{"compound": "bcc potassium", "system": "pressure: 4 GPa", "experiment": "K (Im-3m) at ambient pressure: C44 = 1.9 GPa; K (bcc, Im-3m) at ambient pressure: Poisson's ratio = 0.35 (298 K, annealed)", "method": "PBEsol", "c44 [GPa]": 5.68, "ν_VRH": 0.414}
{"compound": "TiP-type ZrAs", "space_group": "P63/mmc", "method": "LDA", "average DOS within approximately ±0.2 eV of the Fermi level [states/eV per atom]": 0.305}
{"compound": "corundum-type indium(III) oxide (0001) surface", "space_group": "R-3c, rhombohedral", "system": "9.7 Å thick film", "experiment": "In2O3 (Ia-3): surface electron affinity = 4.5 eV", "method": "AM05", "surface electron affinity [eV]": 5.00}
{"compound": "ordered ZrI₀.₅Br₁.₅", "space_group": "P-6m2, hexagonal", "method": "r²SCAN+rVV10", "formation enthalpy [eV/atom]": -1.37}
{"compound": "Pb2SnSSe2", "space_group": "I4mm", "method": "PET-OMat-S (machine-learned potential)", "mean atomic volume [Å3/atom]": 28.5}
{"compound": "rock salt titanium carbide", "system": "pressure: 9 GPa", "method": "r²SCAN", "λ": 0.191, "electron MFP at 300 K [nm]": 26.76}
{"compound": "RbPtAuSe₂", "space_group": "Cmcm, orthorhombic", "method": "r²SCAN+rVV10", "D_calc [g/cm3]": 7.96, "cohesive energy Ec [eV/atom]": 3.86}
{"compound": "Li2CaMnF6", "space_group": "R3", "method": "r²SCAN+U", "remark": "the magnetic order is undecided", "highest magnetic moment on any atom [μB]": 4.25, "magnetization [T]": 0.51, "min(E_non-FM) − EFM [meV per magnetic atom]": -0.3}
{"compound": "Na2InNpO6", "space_group": "P21/c", "system": "temperature: 300", "method": "Boltzmann equation in r²SCAN", "Tr(κL)/3 (r2SCAN, T = 300 K) [W m⁻¹ K⁻¹]": 3.25, "lowest directional κL at 300 K (r2SCAN, phonon BTE) [W m⁻¹ K⁻¹]": 3.14, "κph anisotropy ratio (max/min, 300 K, r2SCAN-BTE)": 1.07, "r2SCAN average phonon linewidth-to-frequency ratio at 300 K [%]": 3.8, "off-diagonal fraction κOD/κL at 300 K (BTE, r2SCAN) [%]": 17}
{"compound": "CuBiO₂", "space_group": "Immm, orthorhombic", "method": "LAK", "harmonic mean of the directional hole effective masses [m_0]": 1.514}
{"compound": "ordered Sc₀.₅In₀.₅N", "space_group": "P3m1, trigonal", "system": "under biaxial strain of +3.6% in the (0001) plane", "method": "MACE-MPA-0 (machine-learned potential)", "mean atomic volume [Å3/atom]": 13.9}
{"compound": "Na₂Pb(CO₃)₂", "space_group": "R-3, rhombohedral", "method": "r²SCAN", "D_calc [g/cm3]": 4.34, "energy relative to the most stable decomposition products [meV per atom]": 25, "cohesive energy Ec [eV/atom]": 5.06}
{"compound": "Bi₂(CN₂)₃", "space_group": "R-3c, rhombohedral", "method": "r²SCAN", "low-frequency dielectric constant": 32.4}
{"compound": "RuO₂ (ruthenium(IV) oxide)", "space_group": "P4₂/mnm, tetragonal", "experiment": "a = 4.51, c = 3.11 Å (tetragonal), density = 6.97 g/cm³ (tetragonal, relative density)", "method": "PBEsol", "unit cell dimension a [angstrom]": 4.466, "unit-cell edge length c [angstrom]": 3.092, "D_calc [g/cm3]": 7.166, "average nearest-neighbor distance ⟨dNN⟩ [angstrom]": 1.933, "minimum distance from O to its nearest neighbors [angstrom]": 1.933, "maximum distance from O to its first-shell neighbors [angstrom]": 1.972}
{"compound": "Ca₂YInTe₅", "space_group": "P2₁, monoclinic", "method": "PBE", "polycrystalline transverse sound velocity [km s⁻¹]": 1.592, "Debye temperature derived from elastic moduli [K]": 165.6}
{"compound": "LiInSi2As4", "space_group": "Pc", "method": "HSE06", "theoretical lowest direct bandgap [eV]": 1.60}
{"compound": "Ba2NF", "space_group": "I41/amd", "method": "r²SCAN+rVV10", "formation enthalpy [eV/atom]": -1.98}
{"compound": "CuSn₂ZnO₄", "space_group": "I4mm, tetragonal", "method": "PBE+D3(BJ)", "formation enthalpy [eV/atom]": -0.98}
{"compound": "LaTaON₂ (lanthanum tantalum oxynitride)", "space_group": "I2₁2₁2₁, orthorhombic", "method": "r²SCAN+rVV10", "mean atomic volume [Å3/atom]": 13.2}
{"compound": "Sr₂CuZnSi₂", "space_group": "P-6m2, hexagonal", "method": "phonons alone in PBEsol, at 300 K", "electron λ_mfp(300 K) [nm]": 14.2}
{"compound": "TiTaRu₂", "space_group": "P4/mmm, tetragonal", "method": "PBE", "remark": "doubtful: it includes the strain energy of another functional's geometry", "formation enthalpy [eV/atom]": -0.54}
{"compound": "FeScF₆", "space_group": "R-3, rhombohedral", "system": "gap: HSE06, wavelength: 589, thickness: 500", "method": "r²SCAN+U with independent particles and HSE06's gap", "independent-particle electronic dielectric constant": 2.25}
{"compound": "Nb₃AuB₄", "space_group": "Pmmm, orthorhombic", "method": "r²SCAN", "magnetization M [μ_B/atom]": 0.00}
{"compound": "CuBrCl", "space_group": "P2₁, monoclinic", "method": "constrained RPA (on PBEsol's bands without spin)", "constrained-RPA on-site interaction U for the frontier d manifold [eV]": 2.1, "Hund's exchange JH of the frontier d bands from constrained RPA [eV]": 0.30, "cRPA U/W ratio of the frontier d bands": 1.63, "energy cost of moving an electron between two ions divided by the hopping broadening of its orbitals": 2.49}